Computed values

palmierite-type barium orthophosphate, Eu substituting for Ba, 3a site at (0, 0, 0) by DFT-HSE06 → (+1/0) thermodynamic transition level above the valence band edge 2.33 eV, (+1/0) thermodynamic transition level below the conduction band edge 4.67 eV
HfCrIr$_6$ (P4/mmm), same cell size and shape as HfCrPt$_6$ by PBEsol+DMFT → maximum long-time d-shell magnetic moment in the paramagnetic phase 0.770 Bohr magnetons, max. instantaneous d moment 2.235 Bohr magnetons, effective mass enhancement 1.268
MnInMoF$_6$ (P$\bar{3}$1c), temp. 300 K by r2SCAN+U → 50% thermal conductivity accumulation frequency 40 cm-1, 90% thermal conductivity accumulation frequency 218 cm-1
ZB gallium arsenide, complex formed by Sn substituting for Ga and interstitial H by DFT-HSE06 (remark: shallow levels aren't counted) → highest charge state in which the defect is stable 2 e, lowest stable charge state q$_{min}$ 0 e
La4Ni3O8 (I4/mmm) by r2SCAN+U → mean atomic volume 14 Å³/atom; vs measured: volume = 13.72 Å³/atom (diffraction)
Ti$_2$TaCo$_3$ (P4/mmm) by DFT-r2SCAN → stiffness coefficient c$_{11}$ 292 GPa, stiffness coefficient c$_{12}$ 115 GPa, stiffness coefficient c$_{13}$ 129 GPa, stiffness coefficient c$_{33}$ 279 GPa, stiffness coefficient c$_{44}$ 92.1 GPa, stiffness coefficient c$_{66}$ 86.3 GPa
TiNbAl$_6$ (Cmme), pressurized to 8 GPa by PBEsol+DMFT → maximum long-time d-shell magnetic moment in the paramagnetic phase 0.138 Bohr magnetons, max. instantaneous d moment 1.710 Bohr magnetons, effective mass enhancement 1.117
wurtzite copper iodide (P6$_3$mc), (21$\bar{3}$0) face, terminated by CuI over CuI, from the bulk band edges by r2SCAN+rVV10 → surface ionization potential 5.0 eV; vs measured: CuI (F-43m): surface ionisation energy = 6 eV (photoemission threshold)
orthorhombic CuSbS$_2$(001) with a rhombohedral TlBiS$_2$(01$\bar{1}$2) overlayer by r2SCAN+rVV10 → work of separation W$_{sep}$ 0.413 J/m², shortest interfacial contact distance 2.29 Å, interface dipole potential -0.310 eV
SrAl$_2$SnS$_6$ (C2/c) by r2SCAN + SOC → valence-band spin splitting 0.00 meV, valence-band spin-splitting coefficient α 0.00 eV Å, conduction-band spin splitting Δ$_c$ 0.00 meV, spin-splitting strength α in the conduction band 0.00 eV Å
L12-ordered Cu$_3$Ag by DFT-r2SCAN (remark: metallic, and in good metals electrons carry most of the heat) → Wiedemann–Franz electronic thermal conductivity at 300 K 290 W/m-K, B/G 3.25, P-wave velocity V$_P$ 4.58 km/s, transverse sound velocity 2.14 km/s, mean sound speed 2.41 km/s, θ$_D$ 305 K, κ$_L$,min 0.89 W/m-K
Co$_2$Ni$_3$Cu$_2$ (I4mm), neutral Ni antisite on the Cu site (next to 8 Cu and 4 Ni), 35-atom supercell, referenced to the pure elements by r2SCAN+rVV10 (remark: doubtful: it includes the strain energy of another functional's geometry) → defect formation enthalpy ΔH$_f$ 0.1 eV
AlB2-type chromium diboride by PBE0 → unit-cell edge length a 2.982 Å, cell parameter along the c axis 3.086 Å; vs measured: a = 2.973 Å (hexagonal)
germanium ditelluride (GeTe$_2$) (Fdd2), +1.5% (001) biaxial strain by DFT-r2SCAN → energy relative to the unstrained structure 1.783 meV per atom, average in-plane normal stress (+ tensile, − compressive) 0.483 GPa
TiVMo$_2$O$_6$ (R3), uniaxially strained by +1% along [0001] by PBEsol+DMFT → maximum long-time d-shell magnetic moment in the paramagnetic phase 1.524 Bohr magnetons, max. instantaneous d moment 2.124 Bohr magnetons
vanadium disilicide (VSi$_2$) (Fddd), same cell size and shape as TiSi$_2$ by DFT-r2SCAN → frequency of the lowest Γ-point optical mode (negative values denote imaginary frequencies) 168.1 cm-1